{"compound": "Mn7Pd9", "space_group": "No. 139", "system": "isolated Sc impurity", "method": "DFT-r2SCAN", "remark": "it replaces Mn", "E_sol at the solubility limit [eV]": 0.56, "volume change ΔV [Å³ per solute atom]": 4.7}
{"compound": "TiNi2Al5", "space_group": "No. 139", "method": "DFT-r2SCAN", "shear modulus μ [GPa]": 94.7, "E [GPa]": 231, "Poisson ratio": 0.22, "ρ [g cm⁻³]": 4.56, "inverse volume compressibility [GPa]": 136, "AU": 0.15}
{"compound": "Sc2RuZnC", "space_group": "No. 123", "method": "DFT-r2SCAN", "N(EF) [per eV per atom]": 0.24}
{"compound": "BaAu3Ge", "space_group": "No. 107", "method": "DFT-r2SCAN", "DOS within ~0.2 eV of EF [states/eV per atom]": 0.427}
{"compound": "LaZrSbO6", "space_group": "No. 149", "system": "at 600 K", "method": "DFT-r2SCAN", "lattice thermal conductivity along the a axis within a single 100 nm grain [W m-1 K-1]": 2.5, "intragranular κ_lat along the b axis (grain size 100 nm) [W m-1 K-1]": 2.5, "single-grain lattice thermal conductivity κl (c axis, 100 nm grain) [W m-1 K-1]": 2.0}
{"compound": "Mn3FeRu2Ni3Ga3", "space_group": "No. 44", "method": "DFT-PBEsol", "DOS within ~0.4 eV of EF [states/eV per atom]": 0.684, "spin polarization ratio near the Fermi energy [%]": 47.86, "G_Hill [GPa]": 89.39, "Young's modulus E in the Hill approximation [GPa]": 234.9, "maximum phonon frequency at Γ (simulation cell) [cm⁻¹]": 276.3, "highest spin moment of any atom [μB]": 2.965}
{"compound": "Cd2SiS4", "space_group": "I-42m", "system": "+1% uniaxial strain along [100]", "method": "DFT-PBEsol", "strain energy per atom [meV atom⁻¹]": 0.220, "tension-positive uniaxial stress [GPa]": 0.297}
{"compound": "CrBr2F2", "space_group": "No. 65", "method": "r²SCAN+U+rVV10", "calculated smallest direct band-gap energy Eg,dir [eV]": 0.39}
{"compound": "Ta3NbB", "space_group": "No. 63", "method": "r²SCAN+rVV10", "shear modulus μ [GPa]": 104, "E [GPa]": 269}
{"compound": "RbIO3 (rubidium iodate)", "space_group": "No. 160", "measured": "RbIO3 (Pm-3m): volume = 18.47 Å³/atom (diffraction)", "method": "DFT (LDA)", "V/N [A^3/atom]": 16.2}
{"compound": "BaMgS2", "space_group": "No. 59", "method": "r²SCAN+rVV10", "formation enthalpy [eV/atom]": -2.06}
{"compound": "BaZrSi2O7", "space_group": "C2", "method": "r²SCAN + SOC", "spin-splitting energy ΔE (VB) [meV]": 17, "conduction-band spin splitting [meV]": 0.00, "linear spin-splitting coefficient of the conduction band [eV Å]": 0.08}